DFT results

[r2SCAN+rVV10] CsPu2Cl5 in Immm, orthorhombic: theoretical bandgap energy = 0.1 eV
[LDA] BaMn2PSb in I4mm, tetragonal, NSP calculation: theoretical bandgap energy = 0.0 eV
[r²SCAN] pyrite-type platinic oxide, (110) face, 10.4 Å thin film: theoretical bandgap energy = 0.2 eV; vs observed: PtO2 (P-3m1): band gap 1.3 eV (film, optical)
[HSE06] YWN3 in C2/c, monoclinic: theoretical bandgap energy = 3.4 eV
[r2SCAN+U] CuRu2O6 in Immm, orthorhombic: theoretical bandgap energy = 0.1 eV
[DD-r2SCANH] silicon(IV) selenide in I-42d, tetragonal: theoretical bandgap energy = 3.8 eV; vs observed: SiSe2 (phase not stated): band gap 2.4 eV
[PBEsol+DMFT] CrPt4 in P-1, triclinic, -2.4% isotropic strain within the (100) plane: theoretical bandgap energy = 0.0 eV
[r²SCAN] Ca2IrAuN in P4/mmm, tetragonal: theoretical bandgap energy = 0.0 eV
[LDA] niggliite (PtSn), +0.75% isotropic strain within the (11-20) plane: theoretical bandgap energy = 0.0 eV; vs observed: unstrained PtSn (B8_1, P63/mmc): band gap 0 eV (a metal, no gap)
[HSE06] In6P2As3Sb in Pmm2, orthorhombic: theoretical bandgap energy = 0.3 eV
[HSE06] Cs2SiCl6 in Fm-3m, cubic: theoretical bandgap energy = 4.6 eV
[r2SCAN+rVV10] TlICl4 in Fddd: theoretical bandgap energy = 1.9 eV
[HSE06] Sr8Bi4OF2 in I4/mmm, tetragonal: theoretical bandgap energy = 1.4 eV
[HSE06] Na2CdGe2Se6 in Cc, on the r2SCAN+rVV10 structure: theoretical bandgap energy = 2.5 eV
[HSE06] WGa4 in Im-3m, cubic: theoretical bandgap energy = 0.0 eV
[DD-r2SCANH with spin-orbit coupling] monoclinic dibarium titanate: theoretical bandgap energy = 7.0 eV
[HSE06] In3CrO6 in Ia-3, cubic: theoretical bandgap energy = 3.2 eV
[r2SCAN+rVV10] Sr2Ca3V3O13 in P-6, hexagonal: theoretical bandgap energy = 2.5 eV
[r2SCAN+rVV10] BiSbTe3 in R3m, rhombohedral: theoretical bandgap energy = 0.5 eV
[HSE06] ScGaI in P-3m1: theoretical bandgap energy = 0.0 eV
[HSE06] C20H24N2O6 in P-1, triclinic: theoretical bandgap energy = 2.9 eV
[MS-PBEl] TiIrAgAl6 in P4mm, tetragonal: theoretical bandgap energy = 0.0 eV
[HSE06] lanthanum aluminium oxide in Cmcm, orthorhombic: theoretical bandgap energy = 6.1 eV; vs observed: LaAlO3 (amorphous): band gap 5.6 eV
[PBEsol+DMFT at 600 K, paramagnetic] BaV2O6·H2O in P212121, orthorhombic, single point on the r2SCAN geometry: theoretical bandgap energy = 3.8 eV